DFT (r2SCAN) predicts that Ge2In3IrMg3 [P-62m, #189] has an electrons per atom (filled shells, Ge 4s) of 1.5, a band centre from the Fermi level (filled shells, Ge 4s) of -8.33 eV, an electrons per atom (filled shells, Ge 4p) of 3.5 and a band centre from the Fermi level (filled shells, Ge 4p) of -2.64 eV.
DFT (r2SCAN) predicts that hcp Eu [P63/mmc] has a shear modulus of 6.7 GPa, a Young's modulus of 17.4 GPa, a Poisson ratio of 0.29, a density of 5.91 g/cm³ and a universal anisotropy index of 3.3. Measurements on Eu (Im-3m) find a shear modulus of 7.9 GPa (CRC handbook value), a Young's modulus of 18.2 GPa (CRC handbook value) and a density of 5.244 g/cm³ (298 K). Measurements on Eu (bcc, Im-3m) find a Poisson's ratio of 0.152.
DFT (r2SCAN) gives Cu3Ga4Y [P4/mmm, #123] a width of hyperbolic range of 0.00 eV and a mean interband ε2 from 800 to 2500 nm of 32.
DFT (r2SCAN) gives Ca2Ir3RuSi4 [P-4m2, #115] (remark: metallic, and in good metals electrons carry most of the heat) a bulk over shear modulus of 3.00, a longitudinal sound speed of 5.18 km/s, a transverse sound speed of 2.49 km/s, a mean sound speed of 2.80 km/s, a Debye temperature of 326 K and a minimum lattice thermal conductivity of 0.86 W/(m K).
DFT (r2SCAN) predicts that zinc telluride (001) with a VIr overlayer has an interface energy of 1.70 J/m².
r²SCAN and r²SCAN+rVV10 gives BaCa2S3 [P-3m1, #164] a static dielectric constant of 11.6.
DFT (r2SCAN) predicts that AgAl2CuO4 [P-6m2, #187] has a rms displacement at 298 K (Ag, c) of 0.061 Å, a rms displacement at 298 K (Ag, perpendicular to c) of 0.080 Å, a rms displacement at 298 K (Cu, c) of 0.056 Å, a rms displacement at 298 K (Cu, perpendicular to c) of 0.101 Å, a rms displacement at 298 K (Al, c) of 0.064 Å and a rms displacement at 298 K (Al, perpendicular to c) of 0.057 Å.
DFT (r2SCAN) predicts that the (10-10) surface of Sc3RhNi2Sn3 [P-62m] (18.8 Å film) has a work function of 3.78 eV.
HSE06+BSE gives SrTiF6 [R-3m] a binding energy of the lowest direct exciton of 3.014 eV, an energy of the lowest bright exciton of 4.501 eV and a refractive index at 589 nm with excitons of 1.651.
DFT (r2SCAN) predicts that AuBa2Pd [Fm-3m, #225] has an interband ε2 (3 eV) of 9.5 and an interband ε2 (5 eV) of 7.4.
hybrid DFT (HSE06) predicts that Ag4Au2Ga3Al3O12 [C2/m] has a calculated least direct gap of 2.39 eV, a calculated band gap with spin-orbit coupling of 2.34 eV, a density of 7.83 g/cm³ and an energy above competing phases of 3 meV/atom.
DFT (r2SCAN) predicts that ScNi4In [F-43m] has a mean Bader charge (Sc) of 1.56 e, a mean Bader charge (Ni) of -0.46 e and a mean Bader charge (In) of 0.28 e.
MS-B86bl gives Au2OSr4 [P21/m, #11] (at the lattice parameters of Ba4Au2O) a calculated band gap of 0.00 eV.
r²SCAN + spin-orbit coupling gives C18H8F16I2N4 [P-1] a valence spin splitting of 0.00 meV, a valence spin splitting coefficient α of 0.00 eV Å, a conduction spin splitting of 0.00 meV and a conduction spin splitting coefficient α of 0.00 eV Å.
DFT (r2SCAN) gives In6O9PtSi2 [Fm-3m, #225] (300 K) a cubic forces at classical thermal displacements percent of harmonic of 13, a four phonon percent of heat carrying phonons scattering of 13 and a tunnelling percent of conductivity of 14.
HSE06 + spin-orbit coupling gives Ag2ZnSnTeS3 [Cm] a undoped Seebeck coefficient with scattering by density of states (600 K) of -719 μV/K and a undoped Seebeck coefficient with scattering by density of states (900 K) of -467 μV/K.